{"compound": "SnNbF7", "space_group": "P21/m", "method": "r2SCAN+rVV10", "field gradient Vzz (Sn) [×10²¹ V/m²]": -9.40, "field gradient's asymmetry (Sn)": 0.45, "field gradient Vzz (Nb) [×10²¹ V/m²]": 5.61, "field gradient's asymmetry (Nb)": 0.73, "quadrupole coupling size (Nb) [MHz]": 43.4, "highest NQR line (Nb) [MHz]": 6.91}
{"compound": "Ti₂Ga₂O₇", "space_group": "P2₁/c, No. 14", "method": "HSE06", "electronic permittivity": 3.70, "refractive index": 1.92, "birefringence": 0.090, "reflectance below the gap": 0.100, "electronic polarisability [Å³ per formula unit]": 15.6}
{"compound": "Zn₂PtY₈", "space_group": "C2/m, No. 12", "method": "r2SCAN", "cohesive energy with spin-orbit coupling [eV/atom]": 4.06}
{"compound": "MoNiP", "space_group": "P-62m", "system": "(0001) surface, ending in Ni3P2 over Mo3P", "method": "r2SCAN", "work function [eV]": 4.91}
{"compound": "CuAu-ordered copper indium disulfide", "space_group": "P-4m2, No. 115", "system": "self-trapped electron polaron", "method": "r2SCAN", "remark": "no self-trapped carrier was found", "trapping energy [eV]": 0.00}
{"compound": "C₉H₁₀N₄O", "space_group": "P-1, No. 2", "method": "r2SCAN+rVV10", "energy above hull [meV/atom]": 208, "cohesive energy [eV/atom]": 4.89, "density [g/cm³]": 1.41}
{"compound": "Pd4Pt2Au3", "space_group": "C2/m", "method": "r2SCAN", "states at the Fermi level per eV per atom of its element (Pd 4d)": 1.12, "states at the Fermi level per eV per atom of its element (Pt 5d)": 1.48, "states at the Fermi level per eV per atom of its element (Au 5d)": 0.28}
{"compound": "usovite-type V₂MnCaBa₂F₁₄", "method": "HSE06", "calculated band gap [eV]": 3.60}
{"compound": "GeS2", "space_group": "P42/nmc", "system": "holes", "method": "r2SCAN + spin-orbit coupling", "Seebeck coefficient at 900 K (doping 1e+18 per cm³) [μV/K]": 791, "Seebeck coefficient at 900 K (doping 1e+19 per cm³) [μV/K]": 594, "Seebeck coefficient at 900 K (doping 1e+20 per cm³) [μV/K]": 395, "Seebeck coefficient at 900 K (doping 1e+21 per cm³) [μV/K]": 198}
{"compound": "(110) LaMg₃Ca₂ surface", "space_group": "P4/mmm, No. 123", "system": "film thickness 11.0 Å", "method": "r2SCAN", "surface energy [J/m²]": 0.68}
{"compound": "Zn₂Si₂SbAs₃", "space_group": "C2, No. 5", "method": "r2SCAN", "elastic constant (C44) [GPa]": 55.4, "elastic constant (C55) [GPa]": 39.7, "elastic constant (C66) [GPa]": 57.6, "elastic constant (C15) [GPa]": -14.6, "elastic constant (C25) [GPa]": 2.2, "elastic constant (C35) [GPa]": 12.2}
{"compound": "magnesium dititanate", "space_group": "Cmc2₁, No. 36", "method": "r2SCAN", "rms displacement along one axis at 298 K (Mg) [Å]": 0.073, "rms displacement along one axis at 298 K (Ti) [Å]": 0.066, "rms displacement along one axis at 298 K (O) [Å]": 0.081}
{"compound": "barium ruthenium trioxide", "space_group": "Pmn2₁, No. 31", "method": "r2SCAN", "net magnetic moment [μB per atom]": 0.00, "expt.": "BaRuO3 (3C cubic perovskite, Pm-3m): saturation moment per atom = 0.16 μB"}
{"compound": "CuPdMgGe", "space_group": "F-43m, No. 216", "method": "r2SCAN", "states at the Fermi level per eV per atom of its element (Pd 4d)": 0.20, "states at the Fermi level per eV per atom of its element (Cu 3d)": 0.081, "states at the Fermi level per eV per atom of its element (Ge 4s)": 0.11, "states at the Fermi level per eV per atom of its element (Ge 4p)": 0.45}
{"compound": "Cu3Au-type Ir₃Ti", "system": "neutral Ti vacancy, at the Ti-rich extreme", "method": "r2SCAN", "formation energy [eV]": 5.85}
{"compound": "Sc₂MgGeO₆", "space_group": "P-3m1, No. 164", "system": "(0001) in-plane biaxial strain of -1.6%", "method": "LDA+SOC", "volume [Å³ per atom]": 11.2}